r2SCAN+rVV10 gives an In₂S₃(001) (I4₁/amd)/BaCO₃(101) (Pnma) stack an ideal work of separation of 0.442 J m⁻², a smallest cross-interface atomic separation of 2.19 Å and an interfacial dipole energy of 1.24 eV.
r2SCAN gives Sr6Ir5O15 (R32) a basal-plane hole effective mass of 14 m_e and a m*_h,∥c of 5.7 m_e.
r2SCAN+rVV10 predicts that KInGe₂Cl₈ (No. 2) has a mean atomic volume of 27.2 A^3/atom.
Measurements on Al2Y (Fd-3m) find a formation enthalpy of -160 kJ/mol (at 298 K, by high-temperature Calvet calorimetry). SCAN+rVV10 gives Al₂Y (No. 139) a formation enthalpy of -0.28 eV atom⁻¹.
r2SCAN+rVV10 predicts that Fm-3m ThP(100) on Fm-3m MgSe(100) has a smallest cross-interface atomic separation of 2.83 Å and an interfacial dipole energy of -0.264 eV.
LDA gives TaMo2CN2 (P3m1) (remark: doubtful: it includes the strain energy of another functional's geometry) a formation enthalpy of -0.96 eV atom⁻¹.
r2SCAN+rVV10 gives C₁₄H₁₈N₄O₄S₂ (No. 2) a mean Bader basin volume V_Bader of C of 10.1 Å³, a mean Bader basin volume V_Bader of H of 5.7 Å³, a mean Bader basin volume V_Bader of O of 16.6 Å³, a mean Bader basin volume V_Bader of N of 18.3 Å³ and a mean Bader basin volume V_Bader of S of 17.7 Å³.
PBEsol predicts that Ga₂S₂Se (No. 9) (biaxial ε_∥ = -3%, (001) plane) has a lowest optical-branch frequency at the BZ center (negative for an imaginary mode) of 59.94 cm^-1.